Calculated properties

[r²SCAN] La2ScVS6 [P2_1/c]: average volume per atom = 22 Å³ per atom
[HSE12] InB3Sb4 [R3m], at 10 GPa: average volume per atom = 19 Å³ per atom
[rSCAN] AuI [F-43m]: average volume per atom = 34 Å³ per atom; vs expt.: AuI (P42/ncm): volume 32.48 Å³/atom (diffraction)
[r²SCAN+rVV10] CsAu3Se2 [P-3m1]: average volume per atom = 29 Å³ per atom; vs expt.: volume 29.64 Å³/atom (diffraction)
[PET-OMat-S (machine-learned potential)] Sc4ZrAg [P4/mmm]: average volume per atom = 23 Å³ per atom
[r²SCAN] Ti0.25Hf0.75 [P63/mmc], random alloy: average volume per atom = 21 Å³ per atom
[r²SCAN] Sr2IrNbO6 [Fm-3m]: average volume per atom = 13 Å³ per atom
[r²SCAN] Na2Li6PtO6 [R-3]: average volume per atom = 9 Å³ per atom
[PET-OMat-S (machine-learned potential)] Cd4ZnS4Se [R3m], +2.4% biaxial strain in the (0001) plane: average volume per atom = 26 Å³ per atom
[r²SCAN] BaCuZn3 [Cmcm]: average volume per atom = 20 Å³ per atom
[r²SCAN+D4] Zn2Si [Fm-3m]: average volume per atom = 16 Å³ per atom
[r²SCAN] Y2Sc3Pd2 [C2/m]: average volume per atom = 24 Å³ per atom
[r²SCAN] LaRh2SnP [P4/nmm]: average volume per atom = 19 Å³ per atom
[r²SCAN] Sr2Ag7In [P-4m2]: average volume per atom = 24 Å³ per atom
[r²SCAN] HfMoAl6 [P4/mmm]: average volume per atom = 16 Å³ per atom
[HSE] Mg4LaY [F-43m], -4.5% biaxial strain in the (110) plane: average volume per atom = 26 Å³ per atom
[HSE] La3InS [Pm-3m]: average volume per atom = 33 Å³ per atom
[PET-OMAD-S+D3(BJ) (machine-learned potential)] CaRuCdH6 [Cm]: average volume per atom = 9 Å³ per atom
[r²SCAN] Mn5In2N5 [I4/mmm]: average volume per atom = 12 Å³ per atom
[optB88-vdW] KAg2SbS4 [I-42m]: average volume per atom = 25 Å³ per atom; vs expt.: volume 25.01 Å³/atom (diffraction)
[r²SCAN] Sr2Ag4Ga3Ge [P-4m2]: average volume per atom = 22 Å³ per atom
[r²SCAN] Pd8Sb [I4/mmm]: average volume per atom = 15 Å³ per atom
[r²SCAN] Fe3NiRh12 [P4/mmm]: average volume per atom = 13 Å³ per atom
[r²SCAN+SOC] Ti2NbIr [P4_2/mmc]: average volume per atom = 16 Å³ per atom
[MACE-MPA-0 (machine-learned potential)] SnB2TiO6 [R-3]: average volume per atom = 11 Å³ per atom
[PET-OMat-S (machine-learned potential)] quaternary Heusler MnRhCoSn [F-43m]: average volume per atom = 15 Å³ per atom
[r²SCAN+rVV10] zinc-blende AlP: average volume per atom = 20 Å³ per atom
[r²SCAN] ZrxSn1−xO2 (x = 0.95) [P2_1/c], random alloy: average volume per atom = 12 Å³ per atom
[r²SCAN] Co3Cu5 [P4/nmm]: average volume per atom = 11 Å³ per atom
[HSE] ZrCo2P2 [P-3m1], uniaxially strained by +3% along [11-20]: average volume per atom = 14 Å³ per atom
[r²SCAN+rVV10] CsZr3N4 [P6_3/mmc]: average volume per atom = 15 Å³ per atom
[optB88-vdW] RbNa2TaSe4 [I-42m], at p = 4 GPa: average volume per atom = 27 Å³ per atom